Calculations on KNa2Au3SbP in R3m (-1.6% (0001) biaxial strain) with DFT (r2SCAN) yield a lowest Γ-point phonon frequency excluding acoustic modes (imaginary reported as negative) of 34.21 cm^-1. With r2SCAN+U, we obtain for Rb2RaU2O7 in I4/mmm a formation energy from the elements of -3.1 eV/atom. With DFT (r2SCAN), we obtain for marcasite-type RuTe2 in Pnnm a temperature derivative of the conduction band minimum energy at 300 K without thermal expansion of -0.10 meV/K, a zero-point renormalization of the conduction band minimum at fixed lattice parameters of -18 meV and a fixed-lattice ΔE_CBM(300 K) of -39 meV. Calculations on Fe2Ni6Ga in C2/m with DFT (r2SCAN) yield a n(Ga 4p) per atom summed over filled states of 2.8 and a Ga 4p-band center vs. EF (occupied states) of -4.34 eV. Calculations on Ca6AsP2N in P21/c with DFT (r2SCAN) yield a principal EFG component Vzz at the N site of 1.29 ×10²¹ V/m², a quadrupole asymmetry parameter for nitrogen of 0.94, a N quadrupolar coupling magnitude of 0.636 MHz and a highest zero-field quadrupole resonance frequency of the N nuclei of 0.626 MHz. With TASK, we obtain for BaV2SnO6 in P4/mmm a D(E) averaged from about 0.2 eV below to about 0.2 eV above EF of 0.292 states/eV per atom, a spin polarisation in the vicinity of the Fermi level of 100 % and a max. atomic spin moment ms of 1.193 μB. Calculations on Fe3Sn2 in Pnma with DFT (r2SCAN) yield a magnetic moment of 1.5 μ_B/atom. Experiment gives Fe3Sn2 (R-3m) a net moment of 1.18 μB/atom (roughly, at 5 K). With DFT (r2SCAN), we obtain for Na2NbReO6 in P21/c a n(Nb 4d) per atom summed over filled states of 2.7, a Nb 4d-band center vs. EF (occupied states) of -5.78 eV, a n(Re 5d) per atom summed over filled states of 4.3, a Re 5d-band center vs. EF (occupied states) of -5.63 eV, a n(O 2p) per atom summed over filled states of 4.9 and an O 2p-band center vs. EF (occupied states) of -5.07 eV.